Calculated properties

Q: What does r2SCAN with HSE06 band edges give for a Hf self-interstitial in hafnon (HfSiO4)?
A: The transition level above valence band (+1/0) is 5.59 eV and the transition level below conduction band (+1/0) is 1.66 eV.

Q: What does r2SCAN+rVV10 give for C8H8N2S [P-1]?
A: The bulk over shear modulus is 1.99, the longitudinal sound speed is 3.66 km/s, the transverse sound speed is 2.01 km/s, the mean sound speed is 2.24 km/s, the Debye temperature is 311 K and the minimum lattice thermal conductivity is 0.93 W/(m K).

Q: What does r2SCAN give for LiMg3Zn [Cmcm, #63]?
A: The resistivity times mean free path along worst axis is 17.4 ×10⁻¹⁶ Ω m².

Task: estimate the r2SCAN shifted to the HSE06 gap result for Ca2Cu3O5 [Immm, #71].
Answer: refractive index at long wavelengths 2.44, electronic permittivity 5.94, refractive index at 589 nm 2.66, birefringence at long wavelengths 0.777, birefringence at 589 nm 1.036 and Abbe number 7.2

Task: estimate the SOGGA result for coloradoite (HgTe) ((001) biaxial strain, ε = -2.4%).
Answer: lowest optical phonon at the zone centre (negative if imaginary) 114.0 cm⁻¹

Q: What does vdW-DF3-opt2 give for HfSe [Cmcm, #63] (remark: doubtful: it includes the strain energy of another functional's geometry)?
A: The energy of formation is -1.14 eV per atom.

Q: What does PBE0 give for Tl2Hg3Se4 [C2/c, #15]?
A: The energy of formation is -0.36 eV per atom.

Q: What does the study of a defect (r2SCAN, against HSE06's band edges) give for a Sb dopant on a Si site in orthorhombic BaSiO3?
A: The defect's formation energy in mid-gap, under the growth that favours it is 2.12 eV.

Q: What does HSE06 give for mullite-type Bi2Al4O9?
A: The calculated least direct gap is 4.19 eV, the calculated band gap with spin-orbit coupling is 4.02 eV, the density is 6.21 g/cm³ and the energy above competing phases is -27 meV/atom.
As measured, it has a density of 6220 kg/m³.

Q: What does PBEsol+DMFT at 600 K with a fixed double counting, paramagnetic give for Co6NiPt [P-6m2, #187] (double counting: fixed, bands: pbesol, kelvin: 600)?
A: The paramagnet's gap by DMFT is 0.0 eV, the mass enhancement by DMFT is 2.29, the electronic heat capacity coefficient γ by DMFT, per formula unit is 145.8 mJ/(mol K²), the paramagnet's largest lasting local moment along one axis by DMFT is 0.92 μB and the largest instantaneous local moment along one axis by DMFT is 1.67 μB.

Task: estimate the r2SCAN result for CaGe(PO4)2 [C2/c, #15].
Answer: electrons per atom (filled shells, O 2p) 5.1 and band centre from the valence band top (filled shells, O 2p) -2.92 eV

Task: estimate the PBEsol result for baddeleyite-type NbNO [P21/c, #14].
Answer: lowest optical phonon at the zone centre (negative if imaginary) 154.9 cm⁻¹, mean electronic relative permittivity 10.67 and long-wavelength refractive index (mean over directions) 3.266

Q: What does r2SCAN+rVV10 give for K2LiSbI6 [R3, #146]?
A: The field gradient Vzz (Li) is 0.011 ×10²¹ V/m², the field gradient's asymmetry (Li) is 0.00, the quadrupole coupling size (Li) is 0.010 MHz, the highest NQR line (Li) is 0.005 MHz, the field gradient Vzz (Sb) is 0.022 ×10²¹ V/m² and the field gradient's asymmetry (Sb) is 0.00.

Task: estimate the r2SCAN result for Hf2PdAl2 [P4/mbm].
Answer: plasma frequency 2.25 eV, rms Fermi velocity 3.13 ×10⁵ m/s, resistivity times mean free path 33.9 ×10⁻¹⁶ Ω m², lowest plasma frequency 1.98 eV, highest plasma frequency 2.72 eV and resistivity times mean free path along best axis 25.3 ×10⁻¹⁶ Ω m²

Q: What does r2SCAN give for a (110) slab of Ba4CaB3N6 [Im-3m, #229] (Ba2CaBN2 termination above 2 N)?
A: The work function is 2.56 eV.

Task: estimate the Boltzmann equation in r2SCAN+U result for MoSi2O6 [C2/c, #15].
Answer: share of the lattice thermal conductivity that is tunnelling between modes at 300 K by the Boltzmann equation in r2SCAN+U 10.00 % and mean width of the phonons, as a share of their frequency, at 300 K by the Boltzmann equation in r2SCAN+U 2.10 %

Task: estimate the r2SCAN with HSE06 band edges result for PtSn on InGaP2(001) (remark: this method failed its lab check).
Answer: electron barrier 0.95 eV and hole barrier 0.78 eV

Q: What does r2SCAN+rVV10 give for K3Ho3NpS8 [R-3m, #166]?
A: The volume is 26.9 Å³ per atom.

Task: estimate the r2SCAN result for SmNi2Ge2 [I4/mmm].
Answer: electrons per atom (filled shells, Ge 4p) 3.1 and band centre from the Fermi level (filled shells, Ge 4p) -3.44 eV

Q: What does PBEsol+U give for GeTa3(PO4)6 [R3] (remark: signs depend on the cell's orientation)?
A: The piezoelectric strain coefficient (d11) is 0.4 pC/N, the piezoelectric strain coefficient (d14) is 0.5 pC/N, the piezoelectric strain coefficient (d15) is -3.5 pC/N, the piezoelectric strain coefficient (d22) is -0.3 pC/N, the piezoelectric strain coefficient (d31) is -0.1 pC/N and the piezoelectric strain coefficient (d33) is -0.2 pC/N.

Task: estimate the LDA result for a 2D form of GeSe [R-3m, #166] (3-layer slab) (remark: doubtful).
Answer: surface ionization energy 3.86 eV
Experimentally, GeSe (orthorhombic (GeS-type, Pnma)) has a surface ionisation energy of 5.47 eV (photoemission).

Task: estimate the PBEsol result for AgTaO3 [Pnma, #62].
Answer: bulk modulus 186 GPa

Task: estimate the r2SCAN+rVV10 result for K2PaU2S6 [C2/m, #12].
Answer: energy of formation -1.80 eV per atom

Q: What does r2SCAN give for La2Rh3Au [R-3m, #166]?
A: The electrons per atom (filled shells, La 5d) is 2.2, the band centre from the Fermi level (filled shells, La 5d) is -2.80 eV, the electrons per atom (filled shells, La 4f) is 0.2, the band centre from the Fermi level (filled shells, La 4f) is -1.97 eV, the electrons per atom (filled shells, Rh 4d) is 8.3 and the band centre from the Fermi level (filled shells, Rh 4d) is -2.28 eV.